First-principles data

Experimentally, Ti3Ga (P63/mmc) has a Debye temperature of 430 K (polycrystal, calorimetric, specific heat). When orthorhombic Ti3Ga [#59] is calculated with r²SCAN (remark: metallic, and in good metals electrons carry most of the heat), the electronic thermal conductivity by Wiedemann Franz at 300 K is 11 W/(m K), the bulk over shear modulus is 1.69, the longitudinal sound speed is 6.31 km/s, the transverse sound speed is 3.63 km/s, the mean sound speed is 4.03 km/s, the Debye temperature is 473 K and the minimum lattice thermal conductivity is 1.2 W/(m K).
We ran r²SCAN on tetragonal SrLaRhO4 [#107] and found that its formation energy is -2.54 eV per atom.
When monoclinic ScBi2AsSe4Te2 [#8] is calculated with r²SCAN+D3(BJ) (remark: doubtful), the hole mass (harmonic mean over directions) is 0.579 m_e.
We ran r²SCAN+rVV10 on monoclinic NaC6O2Br4 [#14] (absolute temperature 300 K) and found that its cubic forces at classical thermal displacements percent of harmonic is 12, its four phonon percent of heat carrying phonons scattering is 15 and its tunnelling percent of conductivity is 16.
When monoclinic Tl2CeAg2Te4 [#12] is calculated with r²SCAN+rVV10, the electrons per atom (filled shells, Ce 4f) is 1.1, the band centre from the valence band top (filled shells, Ce 4f) is -0.83 eV, the electrons per atom (filled shells, Te 5s) is 1.7, the band centre from the valence band top (filled shells, Te 5s) is -10.80 eV, the electrons per atom (filled shells, Te 5p) is 4.4 and the band centre from the valence band top (filled shells, Te 5p) is -2.17 eV.
When tetragonal V3MnPd12 [#123] is calculated with r²SCAN, the elastic constant (C11) is 237 GPa, the elastic constant (C12) is 151 GPa, the elastic constant (C13) is 144 GPa, the elastic constant (C33) is 232 GPa, the elastic constant (C44) is 101 GPa and the elastic constant (C66) is 107 GPa.
We ran r²SCAN on orthorhombic Zr4AuC2 [#63] and found that its theoretical band gap is 0.00 eV.
When the ScAl3(111)/trigonal GeO2(10-10) interface is calculated with r²SCAN+rVV10, the shortest distance across is 1.97 Å.
When rhombohedral NiRh2PtAl4 [#166] is calculated with r²SCAN, the mean Bader charge (Ni) is -1.26 e, the mean Bader charge (Rh) is -2.25 e, the mean Bader charge (Pt) is -2.43 e and the mean Bader charge (Al) is 2.05 e.
When Cu3GeF8 [C222] is calculated with r²SCAN+U, the electrons per atom (filled shells, F 2p) is 5.6 and the band centre from the Fermi level (filled shells, F 2p) is -6.23 eV.
We ran r²SCAN+rVV10 on hexagonal Ba2Zn2Bi2O [#194] (absolute temperature 300 K) and found that its lattice thermal conductivity is 2.6 W/(m K), its isotopically pure lattice thermal conductivity is 2.7 W/(m K), its lattice thermal conductivity in 100 nm grains is 1.9 W/(m K), its lattice thermal diffusivity is 1.8 mm²/s, its isochoric heat capacity is 1.45 MJ/(m³ K) and its heat capacity weighted anharmonic linewidth percent of frequency is 1.6.
We ran r²SCAN+rVV10 with HSE06 band edges on interstitial H in Cu2GaAlTe4 [I-4] (in the growth that favours it most) and found that its formation energy with Fermi level in mid gap is 1.72 eV.